Simulation summary

Pd5C3Bi (space group C2); r2SCAN meta-GGA; ρ: 10.00 g/cm³; E_compound − E_competing phases: 37 meV/atom; cohesive energy: 5.16 eV per atom; density of states at the Fermi energy: 0.38 per eV per atom
monoclinic Ru₂Sr₂As₂N (space group C2/m); r2SCAN meta-GGA; absolute value of the nuclear quadrupole coupling constant of ruthenium: 26.3 MHz; highest Ru NQR frequency: 7.37 MHz; arsenic electric field gradient (Vzz): -6.03 ×10²¹ V/m²; (Vxx − Vyy)/Vzz at the As site: 0.43; absolute value of the nuclear quadrupole coupling constant of arsenic: 45.3 MHz; highest As NQR frequency: 23.3 MHz
Ca2Sc3InO8 (space group Cm); r2SCAN meta-GGA; theoretical band gap: 3.55 eV
CaLaCoFeO6 (space group Pc); r²SCAN+U; on-site magnetic moment m_Co: 1.52 μB; on-site magnetic moment m_Fe: 3.78 μB
rhombohedral BiBaF₆ (space group R3̄m); r²SCAN shifted to the HSE06 gap; refractive index extrapolated to infinite wavelength: 1.87; high-frequency dielectric constant: 3.49; refractive index n (λ = 589 nm): 1.31; Δn(λ → ∞): 0.384; optical birefringence at 589 nm: 0.797; E_onset (direct absorption, α = 1/μm): 1.59 eV
L12 MnPd3 (space group Pm-3m); r2SCAN meta-GGA; maximum spin moment within an atomic sphere: 4.18 μB; vs experiment: MnPd3 (I4/mmm): ordered moment 4 μB (for Mn, give or take 0.2, by neutron diffraction, on a polycrystal)
triclinic Al₅Mg₃BiTe₉ (space group P1); r²SCAN+rVV10; E_compound − E_competing phases: 40 meV/atom
BaSr2CaSb2O (space group I4mm), at 600 K; r²SCAN+rVV10; 50% quantile of the κL-weighted phonon frequency distribution: 41 1/cm; 90% quantile of the κL-weighted phonon frequency distribution: 134 1/cm
C10H15ClN4O2S (space group P-1); r²SCAN + SOC; electronic band gap at the r2SCAN+SOC level: 1.96 eV
orthorhombic CrAlMg₁₄O₁₆ (space group Pmmm); r²SCAN+U; heat of formation: -2.89 eV per atom
sapphire (aluminium oxide), (C(Al)–Cl(O)) defect complex; HSE06 hybrid DFT (remark: C_Al–Cl_O(-4) can rearrange into a lower defect; C_Al–Cl_O(-4) has rearranged away from the named sites; C_Al–Cl_O(-4) may not be converged; C_Al–Cl_O can rearrange into a lower defect; the host may rearrange around C_Al(-3); the host may rearrange around Cl_O(-1)); pairing energy for EF at the CBM (positive if bound): 5.77 eV
monoclinic InHg₂AgSe₂S₂ (space group Cm); DFT-LDA; V/N: 25.6 Å3/atom